crystal; space group; system; method; remark; result; experiment
Y₆C₃S; P2₁/m; -; r²SCAN; -; "number of electrons in occupied 4d states per Y atom 1.9; DOS-weighted average of E − EF over occupied Y 4d states -2.56 eV; number of electrons in occupied 2p states per C atom 3.4; DOS-weighted average of E − EF over occupied C 2p states -2.09 eV; number of electrons in occupied 3p states per S atom 4.7; DOS-weighted average of E − EF over occupied S 3p states -5.00 eV"; -
In3Te; R-3m; -; HSE; -; "mean density of states in a window of roughly ±0.2 eV centred on EF 0.342 states/eV per atom; Fermi-surface average of vF 10.70 10⁵ m/s"; -
MgRh4CuGa2; P4/mmm; -; r²SCAN; -; "shear modulus μ 90.4 GPa; modulus of elasticity 235 GPa; ν 0.30; density 9.85 g/cc; bulk modulus of elasticity 193 GPa; AU 0.29"; -
C₂₈H₃₂Cl₂MnN₈O₂; P-1; -; r²SCAN+rVV10; -; "principal component of the electric field gradient at the manganese site 3.85 ×10²¹ V/m²; η of the EFG at Mn 0.12; magnitude of e²qQ/h at the Mn site 30.7 MHz; maximum manganese nuclear quadrupole resonance (NQR) frequency 9.18 MHz; principal component of the electric field gradient at the oxygen site -13.6 ×10²¹ V/m²; η of the EFG at O 0.68"; -
Pb₃Se₂Br₂; C2/m; -; r²SCAN+rVV10; -; CBM effective mass 0.30 m_e; -
PrZn₃MnN₄; P-42m; -; r²SCAN; 4f levels left out; theoretical band-gap energy 0.0 eV; -
La₅Sb₄S; Immm; -; r²SCAN+rVV10; -; "average Bader charge of La 1.60 e; average Bader charge of Sb -1.63 e; average Bader charge of S -1.47 e"; -
CsRb2EuF6; C2/m; -; r²SCAN; -; magnetic polarization J 0.30 T; -
YGeS; I4/mmm; -; r²SCAN; -; "elastic tensor component C11 186 GPa; elastic tensor component C12 52.0 GPa; elastic tensor component C13 38.2 GPa; elastic tensor component C33 152 GPa; elastic tensor component C44 38.8 GPa; elastic tensor component C66 85.9 GPa"; -
Ti2Ni2GaSb; I-42d; Ge on Sb's site; r²SCAN with HSE06 band edges; -; "acceptor level (1−/0) above Ev 0.04 eV; acceptor level (1−/0) below Ec 0.67 eV"; -
K₃Tl₃PbBr₈; R-3m; -; r²SCAN+rVV10; -; "principal component of the electric field gradient at the potassium site 0.51 ×10²¹ V/m²; η of the EFG at K 0.62; magnitude of e²qQ/h at the K site 0.741 MHz; maximum potassium nuclear quadrupole resonance (NQR) frequency 0.393 MHz; principal component of the electric field gradient at the thallium site 3.24 ×10²¹ V/m²; η of the EFG at Tl 0.56"; -
Pd₂PtTe₂; Ibam; -; HSE; -; theoretical band-gap energy 0.0 eV; -
Ag5Zn; Cm; -; r²SCAN; -; "N_4d(EF) of Ag in states/(eV·Ag atom) 0.037; N_3d(EF) of Zn in states/(eV·Zn atom) 0.004"; -
stannite CuZn₂InS₄; I-42m; -; r²SCAN; without LO-TO splitting; ω_max(Γ) 337 cm⁻¹; -
SrCe(AsO₄)₂; I-4m2; -; r²SCAN; -; "shear modulus μ 41 GPa; modulus of elasticity 109 GPa"; -
GaAl3As4; P-43m; O on As's site; HSE; further charges may be stable; "transition level (1−/1+) above Ev 1.36 eV; transition level (1−/1+) below Ec 0.54 eV"; -
tetragonal SrO₂ (001)/cubic InP (110); -; -; r²SCAN+rVV10; -; "ideal work of separation 0.793 J m⁻²; shortest distance across the interface 1.57 Å; interfacial dipole -0.936 eV"; -
2H-MoSe2; P63/mmc; -; HSE; -; theoretical direct gap Eg^dir 1.82 eV; smallest direct gap = 1.55 eV (single crystal, 300 K, A exciton transition energy, exciton binding not added, piezoreflectance)
ZrTiF6; R-3m; Hf substituting for Zr, 1 in 4; PBEsol+DMFT; -; "largest lasting magnetic moment of any d shell in the paramagnetic regime 1.955 Bohr magnetons; largest instantaneous d-shell magnetic moment 2.003 Bohr magnetons"; -
KReCl₅F; I4mm; -; GGA-PBEsol; doubtful: the cell and its end members may not have kept one structure; KReF₆–KReCl₆ mixing energy (Fm-3m endmembers as reference) -12.04 meV per atom; -
Heusler Ni₂HfAl; Fm-3m; -; OFR2; -; E_form -0.6 eV/atom; formation enthalpy = -232.8 kJ/mol, or -0.6032 eV/atom (high-temperature direct synthesis calorimetry)
Ni₄Be₅Si₂; P-3m1; -; GGA-PBEsol; -; theoretical band-gap energy 0.0 eV; -
Cs2YCuBr6; Fm-3m; -; r²SCAN+rVV10; -; "number of electrons in occupied 5p states per Cs atom 6.0; barycentre of the filled part of the Cs 5p band referenced to the valence band edge Ev -8.27 eV; number of electrons in occupied 4d states per Y atom 1.8; number of electrons in occupied 3d states per Cu atom 9.9; barycentre of the filled part of the Cu 3d band referenced to the valence band edge Ev -0.53 eV; number of electrons in occupied 4p states per Br atom 5.5"; -
La4Pt2Cu5; P2/m; -; r²SCAN; -; "unscreened Drude ħω_p 3.21 eV; minimum unscreened plasma energy over polarizations 2.85 eV; energy of the lowest-lying plasmon 11.40 eV; negative of the ratio of the real to the imaginary part of the permittivity at 633 nm 0.28; percentage of solar radiation absorbed by an opaque slab 42 %; luminous transmittance of a 10 nm thick film 33 %"; -
LaMg₂Ni₃; P6/mmm; -; r²SCAN; -; "C_abs/V of a small sphere in water (400–700 nm) 17 μm²/μm³; C_abs/V of a small sphere in water (700–1350 nm) 6.6 μm²/μm³"; -
Ag₆Al₅; Cm; -; r²SCAN; -; elastic tensor component C46 -4.5 GPa; -
NaAlGe; F-43m; -; PET-OMAD-S (machine-learned potential); without LO-TO splitting; ω_max(Γ) 254 cm⁻¹; -
HfSiS₄; I4₁/amd; -; GGA-PBEsol; -; "lowest optical phonon frequency at Γ (imaginary shown as negative) -53.27 cm⁻¹; orientationally averaged electronic relative permittivity εr,∞ 8.805; directionally averaged long-wavelength refractive index 2.967; ne − no 0.272"; -
C₁₈H₂₈Br₂; P-1; -; r²SCAN+rVV10; -; bulk modulus B 13 GPa; -
K₄OsO₄; C2/m; -; r²SCAN; -; bulk modulus B 34 GPa; -
KUSe₃S; P2₁/m; -; r²SCAN+rVV10 shifted to the HSE06 gap; -; "refractive index n (λ → ∞) 2.82; optical permittivity ε_opt 7.96; refractive index at a wavelength of 589 nm 3.63; long-wavelength birefringence 0.602; optical birefringence at 589 nm 1.459; photon energy at which the direct absorption coefficient reaches 1 μm⁻¹ 1.67 eV"; -
4H-Ge; -; (10-11) slab, top layer Ge, then Ge and Ge, from the bulk band edges; r²SCAN; -; surface IP 4.5 eV; Ge (Fd-3m): surface ionisation energy = 4.8 eV (photoelectric threshold)